Computed values

Cd2ZnS2Te (P3m1) by BEEF-vdW -> bulk modulus 44 GPa
hexagonal CuSc<sub>4</sub>N<sub>3</sub> (P6<sub>3</sub>/mmc) by r2SCAN -> bulk modulus 148 GPa
orthorhombic Gd<sub>2</sub>Co<sub>2</sub>Al (Immm) by r2SCAN -> bulk modulus 79 GPa
Mn<sub>2</sub>SiO<sub>4</sub> olivine by rev-vdW-DF2 -> bulk modulus 121 GPa; vs experimental value: bulk modulus = 128.8 GPa (ultrasonic resonance)